According to GGA-PBEsol, Na5LiO6 (Cm) has a mean atomic volume of 13 Å³ per atom. At the r2SCAN+rVV10 level, Cs3Ac3PuS8 (R-3m) shows a mean atomic volume of 36 Å³ per atom. At the LDA level, Heusler Co₂MnSi (Fm3̄m) shows a mean atomic volume of 10 Å³ per atom. As measured, it has a volume of 11.09 Å³/atom (diffraction). At the r2SCAN+rVV10 level, La2PbI2 (R-3m) (+1% biaxial strain in the (001) plane) shows a mean atomic volume of 41 Å³ per atom. At the r2SCAN+rVV10 level, Br₄Cl₂Cs₂Po (I4/mmm) shows a mean atomic volume of 35 Å³ per atom. According to r2SCAN+U, F₁₂Mo₃Rb₂Tl (C2/m) has a mean atomic volume of 19 Å³ per atom. According to r²SCAN, Ni₈Sn (I4/mmm) has a mean atomic volume of 11 Å³ per atom. According to PET-OMat-S+D3(BJ) (machine-learned potential), As₃C₃I₃ (R3̄c) (under 3 GPa pressure) has a mean atomic volume of 24 Å³ per atom.